First-principles data

1. InTiHf3 (Imm2), +3% strain applied along the [100] axis: r2SCAN DOS near EF (about ±0.2 eV) 0.898 states/eV per atom, energy difference ΔE with respect to the unstrained lattice 3.412 meV/atom, uniaxial stress (tension positive) 1.839 GPa
2. Al4Ir2Rh (R-3m): r2SCAN DOS near EF (about ±0.2 eV) 0.404 states/eV per atom
3. In3Te2 (R-3m), external pressure of 1 GPa: PBEsol DOS near EF (about ±0.2 eV) 0.329 states/eV per atom
4. Al3NiCoRu (P4mm), +1% equibiaxial strain in (110): LAK DOS near EF (about ±0.2 eV) 0.323 states/eV per atom
5. Ag5Sr (P6/mmm), -3% equibiaxial strain in (11-20): HSE06 DOS near EF (about ±0.2 eV) 0.320 states/eV per atom, energy difference ΔE with respect to the unstrained lattice 12.78 meV/atom, average in-plane stress (σxx + σyy)/2 (tensile > 0) -3.012 GPa
6. PtNb (P4/nmm): r2SCAN DOS near EF (about ±0.2 eV) 0.581 states/eV per atom, mean magnitude of the group velocity on the Fermi surface 4.852 10⁵ m/s, G_Hill 71.51 GPa, E_Hill 194.1 GPa, elastic stiffness constant C11 280.1 GPa, elastic stiffness constant C12 240.8 GPa
7. FeB-type TiSi (Pnma), +4.5% shear strain between [010] and [001]: rev-vdW-DF2 DOS near EF (about ±0.2 eV) 0.315 states/eV per atom
8. BiZrTi (P4/nmm), fixed ScZrBi cell: HSE06 DOS near EF (about ±0.2 eV) 0.896 states/eV per atom
9. UMo4C4 (I4/m): PBEsol DOS near EF (about ±0.2 eV) 0.787 states/eV per atom, G_Hill 129.6 GPa, E_Hill 331.0 GPa, elastic stiffness constant C11 449.2 GPa, elastic stiffness constant C12 177.9 GPa, elastic stiffness constant C13 141.6 GPa
10. Pt3Cu5 (R-3m): LAK (remark: doubtful) DOS near EF (about ±0.2 eV) 0.415 states/eV per atom
11. ScLaCa2 (P4mm): LDA DOS near EF (about ±0.2 eV) 1.193 states/eV per atom
12. ZnNiNa2O4 (P2/m): vdW-DF-C09 DOS near EF (about ±0.2 eV) 0.325 states/eV per atom
13. SnCo (Pm-3m), fixed CoAl cell: LDA DOS near EF (about ±0.2 eV) 0.759 states/eV per atom, mean magnitude of the group velocity on the Fermi surface 3.757 10⁵ m/s, G_Hill 121.8 GPa, E_Hill 338.8 GPa, elastic stiffness constant C11 596.7 GPa, elastic stiffness constant C12 474.7 GPa
14. Co2LaSi2 (I4/mmm), fixed LaOs2Si2 cell: PBEsol DOS near EF (about ±0.2 eV) 0.760 states/eV per atom, spin polarization P close to the Fermi level 21.91 %, largest single-site spin moment (m_max) 0.589 μ_B, isotropically averaged Drude plasma energy 4.062 eV, intraband plasma frequency ωp (E ∥ ab) 3.771 eV, Drude ħω_p (c-axis component) 4.591 eV
15. Pt2As (I4/mmm): HSEsol DOS near EF (about ±0.2 eV) 0.265 states/eV per atom, mean magnitude of the group velocity on the Fermi surface 10.03 10⁵ m/s
16. hcp Co (P63/mmc), +3% shear strain between [1-100] and [0001]: AM05 DOS near EF (about ±0.2 eV) 0.833 states/eV per atom, mean magnitude of the group velocity on the Fermi surface 3.515 10⁵ m/s, spin polarization P close to the Fermi level -63.14 %, largest single-site spin moment (m_max) 1.681 μ_B, energy difference ΔE with respect to the unstrained lattice 3.373 meV/atom, σ_shear 3.413 GPa [measured: unstrained Co (P63/mmc): ordered moment 1.71 μB (powder, for Co)]
17. Ta2CO (P4/mmm), fixed Zr2CO cell: HSE06 DOS near EF (about ±0.2 eV) 0.436 states/eV per atom, mean magnitude of the group velocity on the Fermi surface 6.785 10⁵ m/s
18. Cu3AsS4 (P-43m), -1% strain applied along the [110] axis: r2SCAN DOS near EF (about ±0.2 eV) 0.273 states/eV per atom, energy difference ΔE with respect to the unstrained lattice 0.489 meV/atom, uniaxial stress (tension positive) -0.901 GPa
19. Pb2Cu2ScCa (P-3m1), +1.5% (0001) biaxial strain, out-of-plane dimension fixed: vdW-DF3-opt2 DOS near EF (about ±0.2 eV) 0.497 states/eV per atom, average in-plane stress (σxx + σyy)/2 (tensile > 0) 2.309 GPa
20. L12 TaRh3 (Pm-3m): PBEsol DOS near EF (about ±0.2 eV) 0.529 states/eV per atom, mean magnitude of the group velocity on the Fermi surface 5.295 10⁵ m/s
21. Sc2MoZn5 (I4mm): AM05 DOS near EF (about ±0.2 eV) 0.760 states/eV per atom
22. Hg4S3Se (I4/mmm): LDA DOS near EF (about ±0.2 eV) 0.487 states/eV per atom
23. TiSc4O4Se4 (C2/m), (100) facet, 19.7 Å thick film: PBEsol DOS near EF (about ±0.2 eV) 0.101 states/eV per atom
24. Pt3Fe5 (I-4m2): PBEsol DOS near EF (about ±0.2 eV) 1.008 states/eV per atom, spin polarization P close to the Fermi level -35.37 %, largest single-site spin moment (m_max) 2.868 μ_B